Calculated properties

- lithium dysprosium erbium sulfide (Li3DyEr2S6) in C2/m, no. 12: DFT-r2SCAN (remark: 4f levels left out) E_above_hull 0.0 meV atom⁻¹, crystal density 4.90 g/cm^3
- P-6c2 BaTiSi3O9(0001) on I4/mmm Ba2ZnN2(110): r²SCAN+rVV10 minimum interfacial distance 1.67 Å, interfacial dipole shift 2.38 eV
- KBaYB6O12 in R3: DFT-HSE06 computed minimum direct band gap 7.13 eV, computed band gap in the presence of spin-orbit coupling 7.04 eV
- zinc beryllium oxide (Zn2BeO3) in Imm2, no. 44: r²SCAN shifted to the HSE06 gap energy at which direct absorption first reaches 1 per micrometre 3.63 eV, computed energy difference ΔE (absorption onset minus band gap) 0.06 eV, energy at which direct absorption first reaches 10 per micrometre 4.54 eV, direct absorption coefficient at 589 nm 0.00 per μm, ideal PCE at 0.5 μm absorber thickness (direct transitions only) 0.7 %
- intermetallic Li2In3Sn3 in Imm2, no. 44: r²SCAN, from the Fermi surface ⟨ħω_p⟩ 4.01 eV
- Y5CuTe4 in I4/m: DFT-HSE06 (remark: without scattering by electrons; metallic, and in good metals electrons carry most of the heat; the lattice part leaves out scattering by electrons, so may be too high) lattice thermal conductivity along the a axis at 300 K from the Boltzmann transport equation with HSE06 5.76 W/(m K), κ_L along b at 300 K (BTE, HSE06) 5.76 W/(m K), lattice thermal cond. κ_latt ∥ c (T = 300 K, HSE06, Boltzmann eq.) 9.92 W/(m K), κ_L,avg (300 K, isotopically pure, BTE, HSE06) 7.25 W/(m K), phonon thermal conductivity in the direction of highest conductivity at 300 K from HSE06 Boltzmann transport calculations 9.92 W/(m K)
- intermetallic Y6Mg9Co2 in Pnnm, no. 58: DFT-r2SCAN number of electrons in occupied 4d states per Y atom 2.3, centroid of the occupied Y 4d PDOS (E_F = 0) -1.36 eV, number of electrons in occupied 3d states per Co atom 7.9, centroid of the occupied Co 3d PDOS (E_F = 0) -2.17 eV
- NiAs-type BaO in P63/mmc, self-trapped hole: DFT-r2SCAN E_trap 0.19 eV, level position above the VBM 1.10 eV, lattice distortion energy 0.91 eV
- Ta2Sm2O7Cl2 in C2/m, no. 12, absolute temperature 600 K: DFT-r2SCAN heat-carrier mean free path (median) 9.5 nm, median heat-carrier speed 2.6 km s⁻¹, median relaxation time of heat-carrying phonons 3.8 ps
- MnAl10 in Fd-3m: r²SCAN + SOC Mn orbital magnetic moment (spin quantization axis along a) 0.007 μB
- intermetallic HfTi2 in P6/mmm, no. 191: DFT-r2SCAN wavelength of the reflectance dip 410 nm, reflectivity at the bottom of the spectral dip 51 %
- Ba2HgS3 in Pnma: r²SCAN+rVV10 bulk modulus 47 GPa
- Th2Fe17 in R-3m: DFT-r2SCAN average imaginary part of the interband relative permittivity (800–2500 nm) 44
- lithium gold phosphide (LiAuP2) in Cc, no. 9: DFT-r2SCAN E_above_hull 6 meV atom⁻¹, atomisation energy per atom 3.35 eV per atom, crystal density 6.16 g/cm^3, formation energy with SOC -0.411 eV per atom
- Pd4PbSb3 in Imm2, (101) surface: DFT-r2SCAN surface energy σ 0.80 J/m2
- La2MgSnO6 in R-3: DFT-r2SCAN E_above_hull 15 meV atom⁻¹, atomisation energy per atom 6.05 eV per atom, crystal density 6.66 g/cm^3, formation energy with SOC -3.059 eV per atom
- BeAg2SiSe4 in I-4, no. 82: DFT-r2SCAN formation enthalpy -0.48 eV per atom
- bismuth aluminum osmium oxide (BiAlOsO6) in P312, no. 149: DFT-r2SCAN Fermi-level DOS projected onto Bi 6s orbitals (per eV per Bi atom) 0.038, Fermi-level DOS projected onto Bi 6p orbitals (per eV per Bi atom) 0.058, Fermi-level DOS projected onto Al 3p orbitals (per eV per Al atom) 0.011, Fermi-level DOS projected onto Os 5d orbitals (per eV per Os atom) 0.78, Fermi-level DOS projected onto O 2p orbitals (per eV per O atom) 0.14
- intermetallic CaPdCuZn in R3m, no. 160, (11-20) face, film thickness 8.5 Å: PET-OMat-S (machine-learned potential) surface energy σ 0.90 J/m2
- Ag2(O2)F3 in P-1: DFT-r2SCAN crystal density 5.20 g/cm^3
- nickel zinc arsenide (Ni7ZnAs2) in I4/mmm, no. 139: DFT-r2SCAN number of electrons in occupied 4p states per As atom 3.9, centroid of the occupied As 4p PDOS (E_F = 0) -5.22 eV
- C6H10N4O4 in P-1, no. 2: r²SCAN+rVV10 stiffness coefficient c44 12.8 GPa, stiffness coefficient c55 11.4 GPa, stiffness coefficient c66 9.6 GPa, stiffness coefficient c14 0.6 GPa, stiffness coefficient c15 -1.1 GPa, stiffness coefficient c16 -0.9 GPa
- Bi2Sr2O2S3 in C2/m, no. 12, holes: r²SCAN + SOC Seebeck coefficient (1e+18 cm⁻³ doping, 300 K) 446 uV/K, Seebeck coefficient (1e+19 cm⁻³ doping, 300 K) 254 uV/K, Seebeck coefficient (1e+20 cm⁻³ doping, 300 K) 109 uV/K, Seebeck coefficient (1e+21 cm⁻³ doping, 300 K) 41 uV/K
- magnesium vanadium oxide (Mg2V3O8) in C2/m, no. 12: DFT-r2SCAN cell volume per atom 10.3 Å³ per atom
- CaCeB2O6 in R-3, no. 148: DFT-r2SCAN formation enthalpy -3.11 eV per atom
- bismuth manganese iridium oxide (BiMnIrO6) in P4_2nm, no. 102: r²SCAN+U Ir–O nearest-neighbor distance 1.93 Å, Mn–O nearest-neighbor distance 2.01 Å, Bi–O nearest-neighbor distance 2.13 Å
- intermetallic MgRhIn4 in I4/mcm, no. 140: DFT-r2SCAN magnetic moment 0.00 μB/atom
- Li2In2SiS6 in Cc: LMBJ computed minimum direct energy gap 3.438 eV; vs experimental value: band gap = 3.61 eV (powder)
- intermetallic Ag3Sn in Imm2, no. 44: LAK spectral reflectance at 589 nm 71.97 %, refractive index at 589 nm 2.159, extinction coefficient at 589 nm 4.564, refractive index at 193 nm 0.926, extinction coefficient at 193 nm 1.575
- intermetallic CoIr3Ga4 in I4/mmm, no. 139: DFT-r2SCAN bulk modulus 222 GPa
- IrVO4 in Cmmm, (010) surface: DFT-r2SCAN surface energy σ 0.98 J/m2
- SnC7Si4 in P1: DFT-r2SCAN cell volume per atom 12.8 Å³ per atom